Simulation summary

Ba2Pt (P-3m1) was studied in r²SCAN+rVV10, where its nearest-neighbour bond length d(Ba–Pt) equals 3.11 Å. Ga2Se3 (No. 109) (for T = 600 K) was studied in r²SCAN+rVV10, where its 50% thermal conductivity accumulation frequency equals 26 cm⁻¹ and its 90% thermal conductivity accumulation frequency equals 132 cm⁻¹. CaNi3AgB (No. 191) was studied in DFT-r2SCAN, where its Drude plasma frequency equals 3.8 eV, its Fermi velocity vF (rms) equals 0.51 ×10⁶ m/s, its sum of the spin-up and spin-down DOS at the Fermi energy equals 0.29 per eV per atom, its dimensionless electron–phonon coupling (EPC) strength λ equals 0.16, its transport electron-phonon coupling constant equals 0.16 and its phonon energy at 50% of the integrated transport EPC strength λtr equals 21 meV. Within DFT-r2SCAN, ZrTi2Ni2Pd2As4 (No. 6) is found to have a formation energy per atom of -0.77 eV/atom. CoAu3Sn4 (P-3m1) was studied in DFT-HSE06, where its elastic stiffness constant C33 equals 166.8 GPa, its elastic stiffness constant C44 equals 43.44 GPa, its Voigt-Reuss-Hill Poisson ratio ν_VRH equals 0.353, its polycrystalline P-wave velocity equals 3.581 km s⁻¹, its polycrystalline transverse sound velocity equals 1.707 km s⁻¹ and its Debye temperature derived from elastic moduli equals 207.6 K. Within DSH, PbSnO3 (No. 167) is found to have a computed Eg^dir of 4.732 eV. Experimentally, PbSnO3 (Fd-3m) has a band gap of 2.8 eV (powder, UV-vis diffuse reflectance). Within r²SCAN+rVV10, Ca4Bi2O(001) with an YH2(110) overlayer is found to have a minimum interfacial distance of 2.27 Å and an interface dipole (ID) of -1.42 eV. Within DFT-PBEsol, RuIr3Co4 (No. 12) (parallel spin configuration) is found to have a volume of 12.3 A^3/atom. PrFeGe2O7 (No. 14) was studied in r²SCAN+U, where its elastic tensor component C11 equals 186 GPa, its elastic tensor component C12 equals 82.9 GPa, its elastic tensor component C13 equals 104 GPa, its elastic tensor component C22 equals 289 GPa, its elastic tensor component C23 equals 105 GPa and its elastic tensor component C33 equals 226 GPa. Within rMGGAC, NbO (Pm-3m) (+1.5% uniaxial strain along [111], other dimensions held) is found to have a density of states N(E) averaged over approximately EF ± 0.2 eV of 0.346 states/eV per atom. LaCu3Rh4O12 (No. 204) was studied in DFT-r2SCAN (remark: may be too low, without LO-TO splitting), where its upper limit of the phonon spectrum equals 664 cm⁻¹. V3Mo2Cr2 (No. 12) was studied in DFT-r2SCAN (remark: metallic, and in good metals electrons carry most of the heat), where its bulk modulus divided by modulus of rigidity equals 2.01, its compressional wave velocity equals 6.04 km s⁻¹, its vt equals 3.31 km s⁻¹, its vm equals 3.69 km s⁻¹, its ΘD equals 460 K and its κ_min equals 1.2 W/(m·K). MgRhSi (No. 129) was studied in DFT-r2SCAN, where its ε2 at 0.5 eV excluding the intraband (Drude) term equals 30, its ε2 at 0.75 eV excluding the intraband (Drude) term equals 17, its ε2 at 1 eV excluding the intraband (Drude) term equals 17, its ε2 at 1.25 eV excluding the intraband (Drude) term equals 19, its ε2 at 1.5 eV excluding the intraband (Drude) term equals 19 and its ε2 at 2 eV excluding the intraband (Drude) term equals 15. Zn2SnSiP4 (I-4) was studied in DFT-r2SCAN, where its ab-plane hole mass equals 0.46 m₀ and its hole mass parallel to the c-axis equals 0.45 m₀. Within r²SCAN+rVV10 shifted to the HSE06 gap, RbSb (P21/c) is found to have a computed absorption onset energy minus bandgap of 0.08 eV, an E_onset (direct absorption, α = 10/μm) of 2.08 eV, a 589 nm absorption coefficient due to k-conserving transitions of 11 per μm and an ideal solar cell efficiency for a 0.5 μm thick absorber with direct absorption only of 30.7 %. Within DD-RSH-CAM, an O vacancy defect (v_O) in CsOH·2H2O (No. 29) (at (0.2, 0.19, 0.69), Wyckoff 4a) (remark: further charges may be stable) is found to have a charge-state transition level (2+/0) referenced to the VBM of 6.07 eV and a charge-state transition level (2+/0) under the CBM of 3.35 eV.